First-principles data

DFT-PBEsol gives Ba2BiBr (R-3m) an average volume per atom of 41 Å³/atom.

r2SCAN+U predicts that ULuSr2O6 (Fm-3m, #225) has an average volume per atom of 16 Å³/atom.

DFT-r2SCAN gives SrGa2Te4 (Cccm) an average volume per atom of 34 Å³/atom. Experimentally, it has a volume of 32.54 Å³/atom (diffraction).

DFT-r2SCAN gives Co4Mg9La11 (Cmmm, #65) an average volume per atom of 28 Å³/atom.